strontium hypophosphite (No. 15), (0 0 1) facet, top layer HO, then O, from the bulk band edges; r²SCAN+rVV10; surface electron affinity (EA) 1.4 eV
TaVPt2 (No. 123); r²SCAN; atomic volume 15 Å³/atom
H4SnP2F2 (No. 12), (001)-plane biaxial strain: -2%; PET-OMAD-S+D3(BJ) (machine-learned potential); strain energy Es 2.228 meV/atom; mean in-plane stress σ∥ (positive = tensile) -1.320 GPa
Ag2GaBS4 (No. 82); r²SCAN; 1D RMS atomic displacement (Ag, 0 K) 5.3 pm; 1D RMS atomic displacement (Ag, 300 K) 15.6 pm
AgSnF6 (No. 2), T/K = 300; r²SCAN; lattice thermal conductivity κL of an individual 100 nm crystallite along the a axis 2.5 W/m-K; κL along b in a single 100 nm grain 1.8 W/m-K; intragranular κ_lat along the c axis (grain size 100 nm) 2.9 W/m-K
BaAg3Si2 (C2/m); r²SCAN; spectral width of the indefinite-permittivity range 0.00 eV; mean imaginary dielectric constant ε₂ due to interband transitions at wavelengths of 800 to 2500 nm 24
Cd2SnPbPAs3 (No. 1); r²SCAN; enthalpy of formation -0.1 eV per atom
SrLaAlO4 (I4mm), holes; HSE06 + SOC; Seebeck coefficient S at T = 600 K and doping concentration 1e+18 cm⁻³ 787 μV/K; Seebeck coefficient S at T = 600 K and doping concentration 1e+19 cm⁻³ 589 μV/K; Seebeck coefficient S at T = 600 K and doping concentration 1e+20 cm⁻³ 392 μV/K; Seebeck coefficient S at T = 600 K and doping concentration 1e+21 cm⁻³ 200 μV/K
Rb4PdSbCl12 (No. 123); r²SCAN+rVV10; density of states at the Fermi energy 0.23 per eV per atom
Hf2SnS6 (No. 164), external pressure of 0.5 GPa; HSE06+D3; calculated electronic band gap 1.9 eV
Y4NiGa12 (No. 229); r²SCAN; calculated electronic band gap 0.0 eV
TiTa2W2Mo4 (No. 12); r²SCAN; n(Ti 3d) per atom summed over filled states 2.8; mean energy of the filled titanium 3d states measured from the Fermi level -1.51 eV; n(Ta 5d) per atom summed over filled states 3.9; mean energy of the filled tantalum 5d states measured from the Fermi level -2.28 eV; n(W 5d) per atom summed over filled states 5.0; mean energy of the filled tungsten 5d states measured from the Fermi level -2.31 eV
Ge2Bi5 (No. 143); r²SCAN+rVV10; atomic volume 33 Å³/atom
Ba2PdPtSn4 (Amm2); r²SCAN; modulus of rigidity 19.8 GPa; modulus of elasticity 53.1 GPa; Poisson's ratio (μ) 0.34; ρ_calc 7.88 g/cc; B 53.4 GPa; universal anisotropic index 2.1
amorphous Si87Mg13 oxynitride with 43% N; r²SCAN (remark: a learned potential made the glass); DC dielectric constant 6.91
gallium arsenide (No. 107); HSE06; atomic volume 20 Å³/atom [experiment: GaAs (F-43m): volume 22.59 Å³/atom (diffraction)]
Cs2PtBr4 (No. 123); r²SCAN+rVV10; atomic volume 40 Å³/atom
La3Cu4Ga4 (I-43m); LDA; electronic DOS in a window of about ±0.4 eV centered on the Fermi energy 0.528 states/eV per atom
DySi3O (No. 164); r²SCAN+rVV10; mean free path above which phonons carry half of the heat at 300 K (Boltzmann transport, r²SCAN) 45.6 nm; isotropic average of the lattice thermal conductivity tensor at 300 K without isotopic disorder (phonon Boltzmann equation, r2SCAN meta-GGA) 18.66 W/m-K; four-phonon scattering rate of heat-carrying phonons normalized to their total rate at 300 K (Boltzmann equation, r2SCAN functional) 4.5 %
RbLi2Bi (No. 225); LDA; elastic constant C44 8.84 GPa; ν_VRH 0.268; longitudinal sound velocity vl (polycrystalline) 2.896 km s⁻¹; S-wave velocity of the polycrystalline material 1.631 km s⁻¹; θD from the mean sound velocity 184.8 K
ordered BaGa0.5Al0.5 (No. 160); r²SCAN; electronic DOS in a window of about ±0.2 eV centered on the Fermi energy 0.476 states/eV per atom; mean Fermi velocity ⟨vF⟩ 2.611 10⁵ m/s
ilmenite-type sodium manganese trichloride, (11-20)-plane biaxial strain: +3%; revM11; magnetic moment 1.0 μ_B/atom
WFeIr2 (No. 47); r²SCAN; magnetic moment 0.7 μ_B/atom
Gd7YO12 (I212121), neutral Y vacancy, Y-rich; r²SCAN; energy of formation 13.6 eV
EuYSi4N7 (No. 186); r²SCAN; modulus of rigidity 109 GPa; modulus of elasticity 274 GPa; Poisson's ratio (μ) 0.25; ρ_calc 4.89 g/cc; B 185 GPa; universal anisotropic index 0.00
B-niobium pentoxide; HSE06; magnetic moment 0.0 μ_B/atom
Tl2Ca3Br8 (No. 12); r²SCAN+rVV10; CBM effective mass 0.72 mₑ
sodium diselenide (No. 194), T/K = 300; r²SCAN+rVV10; lattice thermal conductivity along the a axis 1.5 W/m-K; lattice thermal conductivity along the b axis 1.5 W/m-K; lattice part of the thermal conductivity along c 1.1 W/m-K
Ba2La2Nd2Mg3HfTa2O18 (No. 14); r²SCAN (remark: 4f levels left out); calculated electronic band gap 4.6 eV
NaRaH3 (Pm-3m); r²SCAN; E_hull 0.0 meV/atom; E_coh per atom 2.35 eV per atom; ρ_calc 5.13 g/cc; formation energy with SOC -0.437 eV per atom
TiPt2SSe5 (No. 156); HSE06+D3(BJ) (remark: doubtful); calculated lowest direct band-gap energy E_dir 0.528 eV
RaHf(PO4)2 (C2/m); r²SCAN; minimum P–O interatomic distance 1.51 Å; minimum Hf–O interatomic distance 2.02 Å; minimum Ra–O interatomic distance 2.92 Å